Formula; Symmetry; Theory; Average volume per atom [Å³/atom]; measured
La3NpO8; Cmcm; r2SCAN; 15.0; -
orthorhombic-II HfO2; -; r2SCAN+SOC; 9.9; HfO2 (P21/c): volume 11.53 Å³/atom (diffraction)
Cs7Np3O6Cl12; I-43d; r2SCAN+rVV10; 29.4; -
LuCo3B2; P6/mmm; AM05; 10.3; volume 10.77 Å³/atom (diffraction)